Simulation summary

Ca2O8Ru3 in C2/m, monoclinic; r²SCAN; mean Bader basin volume (Ca): 12.5 Å³; mean Bader basin volume (Ru): 11.2 Å³; mean Bader basin volume (O): 13.5 Å³
Sb(0001) on BaWO4(101) (scheelite structure); r2SCAN+rVV10 (remark: this method failed a lab check: a work of adhesion's change between two substrates); work of separation: 0.24 J/m²; work of adhesion (at most twice the metal's surface energy): 0.24 J/m²
EuO in Fm-3m; AM05; isotropic shear modulus: 70.0 GPa; isotropic Young's modulus: 173 GPa; isotropic Poisson's ratio: 0.234; elastic constant C11: 229 GPa; elastic constant C12: 47.7 GPa; elastic constant C13: 47.7 GPa [experiment: C11 190 GPa (ultrasonic velocity), C12 42.5 GPa (78 K)]
BiCuEu in P6_3/mmc, hexagonal; r2SCAN+rVV10; states at the Fermi level per eV per atom of its element (Eu 5d): 0.20; states at the Fermi level per eV per atom of its element (Eu 4f): 0.17; states at the Fermi level per eV per atom of its element (Cu 3d): 0.021; states at the Fermi level per eV per atom of its element (Bi 6s): 0.004; states at the Fermi level per eV per atom of its element (Bi 6p): 0.061
AlBGaSb3 in Cm, monoclinic; r²SCAN; energy of formation: 0.05 eV per atom
silver telluride (Ag2Te) in P2_12_12_1, orthorhombic, n-type conduction; r2SCAN+SOC (remark: The undoped crystal's own electrons and holes change the coefficient by 10 μV/K or more up to 10¹⁹ per cm³ at 300 K, up to 10¹⁹ at 600 K and up to 10²⁰ at 900 K, and the second set's often at heavier doping and lower temperature too. Those values, of which some even have their sign reversed, hang on the overlap, and on giving electrons and holes the same relaxation time. r2SCAN can close a real gap. HSE06 gives these bands no gap); Seebeck coefficient at 300 K (doping 1e+18 per cm³): 1 μV/K; Seebeck coefficient at 300 K (doping 1e+19 per cm³): -6 μV/K; Seebeck coefficient at 300 K (doping 1e+20 per cm³): -27 μV/K
Al12Au7Ba2 in P-6, hexagonal; r²SCAN; mean Bader charge (Ba): 1.20 e; mean Bader charge (Au): -3.00 e; mean Bader charge (Al): 1.55 e
Fe3Co2 in R-3m; r2SCAN+SOC; spin magnetisation: 2.44 T [experiment: Co0.4Fe0.6 (alloy): saturation magnetisation 2.45 T (film, electrodeposited with boron reducer, as deposited)]
Co5NiPt2 in Pbam, orthorhombic; r²SCAN; field gradient Vzz (Ni): 2.51 ×10²¹ V/m²; quadrupole coupling size (Ni): 9.82 MHz; highest NQR line (Ni): 4.97 MHz
Au4LaPd6Sr in Immm, orthorhombic; OFR2; energy of mixing from SrPd3Au2 and LaPd3Au2 in the P6/mmm structure: -6.059 meV/atom
cubic LaMg3(100)/tetragonal SrWO4(001); r2SCAN+rVV10; shortest distance across: 2.33 Å; interface dipole: -0.41 eV
hexagonal BaZrSe3 in P63/mmc; r2SCAN+rVV10; interband ε2 (3 eV): 5.2; interband ε2 (5 eV): 7.5
defect chalcopyrite mercury gallium telluride; r2SCAN+rVV10; theoretical least direct gap slope with log volume: -2.16 eV; hydrostatic bulk modulus: 33.9 GPa
BeHgS2 in I-42d, tetragonal, Al on the Be site; HSE06; transition level above valence band (+1/0): 2.48 eV; transition level below conduction band (+1/0): 0.02 eV
GeI2TbTm in P3m1, trigonal; r2SCAN+rVV10; volume: 31.9 Å³ per atom
crystalline CrTi/HfO2, with 4.5 interfacial O atoms per nm²; r²SCAN (remark: a learned potential made the glass); work function of the parted electrode: 4.097 eV; unrelaxed work of separation: 3.379 J/m²